Calculations on YLuAl6 intermetallic [P-6m2] with MGGAC yield a calculated electronic band gap of 0.00 eV.
With GW (G0W0 from r2SCAN), we obtain for SnF4 [I4/mmm] a calculated electronic band gap of 7.73 eV.
With r2SCAN, we obtain for RuInO4 (ruthenium indium oxide) [P21/c] (+1.5% (001) biaxial strain) a calculated electronic band gap of 0.00 eV.
Calculations on Y3Fe5O12 (yttrium iron oxide) [Ia-3d] with HSE06 yield a calculated electronic band gap of 3.24 eV. In the lab, it shows a band gap of 2.8 eV.
With GW (G0W0 from HSE06), we obtain for ZnO (zinc oxide) [P3m1] a calculated electronic band gap of 3.06 eV. Measurements on ZnO (phase not stated) find a band gap of 3.2 eV (near room temperature).
With r2SCAN, we obtain for In2TeSe [Fmmm] (-2.25% biaxial strain in the (010) plane, other dimensions held) a calculated electronic band gap of 0.00 eV.
With WC, we obtain for RuNiCu intermetallic [Imm2] (5 GPa) a calculated electronic band gap of 0.00 eV.
With HSE06, we obtain for MnTi2NbO8 (manganese titanium niobium oxide) [Cmmm] a calculated electronic band gap of 2.72 eV.
Calculations on tetrahedrite Cu12Sb4S13 with HSE06 yield a calculated electronic band gap of 0.00 eV.
With HSE06, we obtain for Na3CeNp2N6 [C2/m] a calculated electronic band gap of 0.00 eV.
Calculations on Sb4SeS [P-3m1] (cell parameters taken from Bi4SeS) with r2SCAN+rVV10 yield a calculated electronic band gap of 0.00 eV.
With r2SCAN, we obtain for ScTi2Al [Cmcm] a calculated electronic band gap of 0.00 eV.
Calculations on PbHg4SeTe4 [Imm2] with PBEsol yield a calculated electronic band gap of 0.50 eV.
With DD-r2SCANH, we obtain for rhombohedral BN (1.5 GPa) a calculated electronic band gap of 6.26 eV. In the lab, BN (3-layer polytype, R3m) at ambient pressure shows an optical gap of 5.95 eV (8 K, micro-photoluminescence).
Calculations on FeNi4Pt7 [P-1] with r2SCAN yield a calculated electronic band gap of 0.00 eV.
With HSE06, we obtain for Fe5Rh2Pd2 [C2/m] a calculated electronic band gap of 0.00 eV.
Calculations on the (100) face of LaCuCoP2 (lanthanum copper cobalt phosphide) [I-4m2] (film thickness 7.9 Å) with rMS-RPBEl yield a calculated electronic band gap of 0.00 eV.
Calculations on UZrN2 (uranium zirconium nitride) [R-3m] with r2SCAN yield a calculated electronic band gap of 0.00 eV.
Calculations on Fr2Ga3 intermetallic [I4/mmm] with HSE06 yield a calculated electronic band gap of 0.19 eV.
With r2SCAN0, we obtain for spinel MnFe2O4 [Fd-3m] a calculated electronic band gap of 3.00 eV. Experiment gives MnFe2O4 (Fd-3m) a band gap of 1.5 eV (nanostructure, 6 nm, diffuse reflectance).
With HSE12s, we obtain for YTaGa [P4/nmm] (on the lattice of ScTaGa) a calculated electronic band gap of 0.00 eV.
Calculations on GdLu3S6 (gadolinium lutetium sulfide) [P21/m] with HSE06 yield a calculated electronic band gap of 1.77 eV.
With HSE06, we obtain for TiRuRhIr [Pmmm] a calculated electronic band gap of 0.00 eV.
Calculations on In3Ga4P6As [Cm] ((100) in-plane biaxial strain of -2.25%, no out-of-plane cell relaxation) with r2SCAN yield a calculated electronic band gap of 1.60 eV.
With HSE06+D3(BJ), we obtain for DyGeTe3 [P-31m] a calculated electronic band gap of 0.00 eV.
Calculations on CuAl2O4 (copper aluminum oxide) [Fd-3m] with MS2 yield a calculated electronic band gap of 0.81 eV.
With HSE06, we obtain for Rb2AuBrF8 [Immm] a calculated electronic band gap of 4.16 eV.
Calculations on the (100) surface of La2OSe2 [Cmc21] (4.2 Å film) with HSE06 yield a calculated electronic band gap of 3.61 eV.
With HSE06, we obtain for Pb2Mo(PO4)(P2O7) [P21/c] a calculated electronic band gap of 3.97 eV.
Calculations on SnBSe3 [P1] with HSE06 yield a calculated electronic band gap of 1.30 eV.
Calculations on La3S4 (lanthanum sulfide) [I-43d] with r2SCAN yield a calculated electronic band gap of 0.00 eV.
With HSE06, we obtain for CsCr(AsO4)2 [C2/m] a calculated electronic band gap of 1.13 eV.